Benchmark for Nd2Zr2O7 (Fd-3m)

Heat capacity at 300 K
- calculated, PBEsol, quasi-harmonic to first order, at constant pressure, with the electrons' part, if any: 227.7 J/(K mol Nd2Zr2O7)
- calculated, r2SCAN, quasi-harmonic to first order, at constant pressure, with the electrons' part, if any: 226.6 J/(K mol Nd2Zr2O7)
- lab: 223.39 J/(mol K) (heat capacity, 298 K)

Bulk modulus
- calculated, r²SCAN: 176 GPa
- calculated, r2SCAN+rVV10: 179 GPa
- lab: 140 GPa (powder, high-pressure X-ray diffraction)
- lab: 145 GPa (powder, high-pressure X-ray diffraction)

Lattice constant a
- calculated, optB86b-vdW: 10.7 Å
- calculated, PBEsol: 10.6 Å
- calculated, r²SCAN: 10.71 Å
- calculated, PBE: 10.76 Å
- calculated, HSE06: 10.69 Å
- calculated, HSE06+D3: 10.61 Å
- calculated, r2SCAN+rVV10: 10.68 Å
- calculated, vdW-DF2: 10.93 Å
- calculated, PBE+D3: 10.7 Å
- calculated, LDA: 10.56 Å
- calculated, PBE0: 10.69 Å
- calculated, MS2: 10.67 Å
- calculated, BLYP: 10.87 Å
- calculated, r2SCAN+D4: 10.69 Å
- lab: 10.648 Å (pyrochlore)

Static dielectric constant
- calculated, r²SCAN: 33.4
- lab: 23.4 (ceramic)

Shear modulus
- calculated, r2SCAN+rVV10: 95 GPa
- calculated, r²SCAN: 94 GPa
- lab: 86 GPa (powder)

Poisson's ratio
- calculated, r²SCAN: 0.27
- lab: 0.271 (powder)